DFT results

r2SCAN+rVV10 shifted to the HSE06 gap gives RbNaSc2Cl8 in R-3 a direct-transition absorption onset at α = 1 × 10⁴ cm⁻¹ of 6.11 eV, a theoretical onset energy in excess of the band gap E$_g$ of 0.01 eV, a direct-transition absorption onset at α = 10 × 10⁴ cm⁻¹ of 6.17 eV, a direct optical absorption coefficient α at λ = 589 nm of 0.00 per μm and an ideal solar cell efficiency η (thickness L = 0.5 μm, direct absorption) of 0.0 %.

r2SCAN predicts that orthorhombic CeY$_2$NpO$_8$ in Pmmm, orthorhombic has a volume per atom of 13 Å3/atom.

r2SCAN predicts that orthorhombic Hf$_3$PdAl$_3$ in Cmcm, orthorhombic has a closest Pd–Al contact distance of 2.43 Å, a nearest-neighbour Al–Al distance of 2.54 Å and a closest Hf–Al contact distance of 2.82 Å.

HSEsol gives KBO2 in R-3c a volume per atom of 14 Å3/atom. In experiments on it, the volume is 14.37 Å³/atom (diffraction).

r2SCAN+rVV10 with HSE06 band edges predicts that W on Ta's site in Rb2CuTaSe4 in Fddd has a number of unpaired electrons in the +1 charge state of 0.00, a number of unpaired electrons in the 0 charge state of 1 and a number of unpaired electrons in the -1 charge state of 2.

r2SCAN predicts that TiNbPd in P-3m1 has a formation enthalpy of -0.3 eV atom⁻¹.

r2SCAN+rVV10 gives trigonal CsSrSbCl$_6$ in P312, trigonal a cesium electric field gradient (V$_{zz}$) of -1.24 ×10²¹ V/m², a η of the EFG at Cs of 0.00, a magnitude of e²qQ/h at the Cs site of 0.103 MHz, a highest-frequency Cs NQR line of 0.022 MHz, a strontium electric field gradient (V$_{zz}$) of 2.07 ×10²¹ V/m² and a η of the EFG at Sr of 0.00.

HSE06 gives orthorhombic perovskite CeLuO$_3$ a theoretical band gap of 4.1 eV.

r2SCAN+rVV10 gives glassy Hf$_{19.4}$Nb$_{6.7}$Y$_4$La$_{3.3}$O$_{66.6}$ (remark: a learned potential made the glass; this method failed its lab check; its conductivities tend to be low) an AF thermal conductivity at 300 K of 0.816 W/m·K and a thermal diffusivity at 300 K of 0.336 mm²/s.

r2SCAN gives CrPt6Al in P4/mmm a chromium electric field gradient (V$_{zz}$) of -0.63 ×10²¹ V/m², a η of the EFG at Cr of 0.00, a magnitude of e²qQ/h at the Cr site of 2.30 MHz, a highest-frequency Cr NQR line of 1.15 MHz, an aluminum electric field gradient (V$_{zz}$) of -0.19 ×10²¹ V/m² and a η of the EFG at Al of 0.00.

r2SCAN gives monoclinic Mg$_2$MnTaN$_4$ in P2/m, monoclinic (remark: has imaginary modes; without LO-TO splitting) a top zone-centre optical mode of 717 cm⁻¹.

rev-vdW-DF2 gives VTi3Te8 in R-3m a volumetric mass density of 6.233 g cm⁻³, an average nearest-neighbor distance of 2.743 Å, an a-axis length of 7.378 Å, a unit-cell edge length c of 20.60 Å and an avg. NN distance at the Ti site (6 neighbors) of 2.761 Å.

PET-MAD-S 1.6 (machine-learned potential) predicts that Ruddlesden-Popper K$_3$Zn$_2$F$_7$ has a volume per atom of 14 Å3/atom. Experiment gives it a volume of 14.60 Å³/atom (diffraction).

r2SCAN gives monoclinic HfTeO$_5$ in C2/c, monoclinic a shear elastic modulus of 114 GPa, an E-modulus of 290 GPa, a Poisson coefficient of 0.27, a volumetric mass density of 7.34 g cm⁻³, an inverse volume compressibility of 209 GPa and a universal anisotropy factor A$_U$ of 2.3.

r2SCAN predicts that orthorhombic MgPdPt$_2$O$_6$ in Cmmm, orthorhombic has a palladium 4d occupation number per atom of 8.5, an occupied Pd 4d band centre relative to the VBM of -2.64 eV, a platinum 5d occupation number per atom of 7.7, an occupied Pt 5d band centre relative to the VBM of -4.30 eV, an oxygen 2p occupation number per atom of 4.9 and an occupied O 2p band centre relative to the VBM of -4.73 eV.

r2SCAN+U+rVV10 gives hexagonal RbNiI$_3$ in P6$_3$/mmc, hexagonal a formation enthalpy of -0.8 eV atom⁻¹.

derived from HSE06, and from the study of self-trapping (r2SCAN, with the carrier's self-interaction removed), with any spin-orbit correction gives rhombohedral Li$_7$NbO$_6$ in R3, rhombohedral a theoretical energy gap, corrected for any spin-orbit coupling, minus the depth of the self-trapped electron state below the CBM of 3.54 eV.

r2SCAN predicts that orthorhombic Gd$_2$Ir$_3$Ge$_5$ in Ibam, orthorhombic has a total DOS at the Fermi energy calculated with SOC of 0.33 per eV per atom.

r2SCAN+rVV10 shifted to the HSE06 gap predicts that orthorhombic K$_2$CuBr$_3$ in Pnma, orthorhombic has a direct-transition absorption onset at α = 1 × 10⁴ cm⁻¹ of 3.78 eV, a theoretical onset energy in excess of the band gap E$_g$ of 0.05 eV, a direct-transition absorption onset at α = 10 × 10⁴ cm⁻¹ of 4.68 eV, a direct optical absorption coefficient α at λ = 589 nm of 0.00 per μm and an ideal solar cell efficiency η (thickness L = 0.5 μm, direct absorption) of 0.3 %.

PBEsol gives MgBeZn2Se4 in I-42m a hole eff. mass (directional harmonic avg.) of 0.326 m_0, a G$_H$ of 27.85 GPa, an isotropic Young's modulus in the Voigt–Reuss–Hill (VRH) scheme of 72.85 GPa, a C$_{11}$ of 91.02 GPa and a C$_{12}$ of 51.63 GPa.

r2SCAN predicts that orthorhombic Ba$_4$SrAu$_2$S$_4$O$_4$ in Immm, orthorhombic (remark: doubtful) has a hole eff. mass (directional harmonic avg.) of 0.812 m_0.

r2SCAN+rVV10 predicts that Rb2Li2ZrTe4 in C222 has a C$_{11}$ of 32.2 GPa, a C$_{12}$ of 9.1 GPa, a C$_{13}$ of 6.6 GPa, a C$_{22}$ of 27.7 GPa, a C$_{23}$ of 9.4 GPa and a C$_{33}$ of 33.4 GPa.

r2SCAN+U predicts that NaFe2Mo3O12 in P-1 has a net magnetization of 0.0 Bohr magnetons per atom.

r2SCAN predicts that tetragonal trinickel boride (Ni$_3$B) in I$\bar{4}$, tetragonal has an absorption cross section per particle volume (C$_{abs}$/V) for a small sphere immersed in water, 400 to 700 nm of 20 μm²/μm³ and an absorption cross section per particle volume (C$_{abs}$/V) for a small sphere immersed in water, 700 to 1350 nm of 3.9 μm²/μm³.